hexagonal CdTe, uniaxially strained by +1% along [0001]
functional: DFT-LDA
atomic volume: 33.1 Å^3/atom
experiment: unstrained CdTe (F-43m): volume = 34.01 Å³/atom (diffraction)

orthorhombic MgCu2SiSe2S2 (space group Fmm2)
functional: r2SCAN meta-GGA
maximum Pockels coefficient r_max: 0.97 pm/V
maximum n³r: 16.6 pm/V
largest n³r divided by the dielectric constant along the field: 1.92 pm/V

tetragonal ordered Ba0.5Ca0.5F2 (space group I41/amd)
functional: DFT-LDA
atomic volume: 15.3 Å^3/atom

NiMn5Br12 (space group C2/m)
functional: r2SCAN+U+rVV10
hole mass along the b-axis: 1.6 m₀
m*h,a: 1.6 m₀

monoclinic Be3P2O8 (space group C2/c)
functional: r2SCAN meta-GGA
shear modulus μ: 74.0 GPa
E: 182 GPa
Poisson's ratio ν: 0.23
D_calc: 2.87 g/cm^3
K: 110 GPa
universal elastic anisotropy index: 0.34

tetragonal NaRbS (space group P4/nmm), S(i) center
functional: DD-RSH-CAM
E(2+/0) - E_VBM: 1.01 eV
E_CBM - E(2+/0): 3.76 eV
E(0/2−) - E_VBM: 4.23 eV
E_CBM - E(0/2−): 0.53 eV

cubic ZnAuPdNi (space group F-43m)
functional: r2SCAN meta-GGA
Im ε_inter at ħω = 3 eV: 11
Im ε_inter at ħω = 5 eV: 5.7

hexagonal In3PtIr2Y3 (space group P-62m)
functional: r2SCAN meta-GGA
E_f: -0.90 eV/atom

monoclinic ZrAsO4F (space group C2/m)
functional: r2SCAN meta-GGA
bulk modulus B: 122 GPa

orthorhombic AuYBaTe2Se (space group Cmcm)
functional: HSE06 hybrid DFT
optical dielectric constant: 8.07
refractive index n: 2.84
Δn: 0.107
below-bandgap Fresnel reflectance: 0.230
optical polarizability: 29.8 Å³ per formula unit

tetragonal Cu2O (space group P43212)
functional: r2SCAN meta-GGA
remark: doubtful
atomic volume: 12.8 Å^3/atom
experiment: Cu2O (Pn-3m): volume = 12.97 Å³/atom (diffraction)

monoclinic SnRhTi (space group Cm)
functional: r2SCAN meta-GGA
root-mean-square displacement of titanium atoms along a at 298 K: 0.073 Å
r.m.s. amplitude of vibration of titanium parallel to the b axis at 298 K: 0.073 Å
Ti c-axis RMS displacement at 298 K: 0.076 Å
root-mean-square displacement of rhodium atoms along a at 298 K: 0.069 Å
r.m.s. amplitude of vibration of rhodium parallel to the b axis at 298 K: 0.072 Å
Rh c-axis RMS displacement at 298 K: 0.069 Å

L12 Rh3Nb, (110) in-plane biaxial strain of +1.5%
functional: DFT (PBEsol)
atomic volume: 14.5 Å^3/atom
experiment: unstrained Rh3Nb (Pm-3m): volume = 14.43 Å³/atom (diffraction)

tetragonal In7Pt2Sc (space group I4/mmm)
functional: r2SCAN meta-GGA
E_f: -0.48 eV/atom

Mg2Ga8Al (space group P4/mmm)
functional: r2SCAN meta-GGA
computed VBM–CBM gap: 0.00 eV

triclinic PuLi2NaCl8 (space group P-1)
functional: r2SCAN+rVV10
effective density of states at the valence band edge at 300 K: 5.3e+20 cm^-3
E(VB) − E(VB−1) in the spin channel of the valence-band maximum: 0.14 eV
E_VBM − E_VBM(opposite spin): 0.03 eV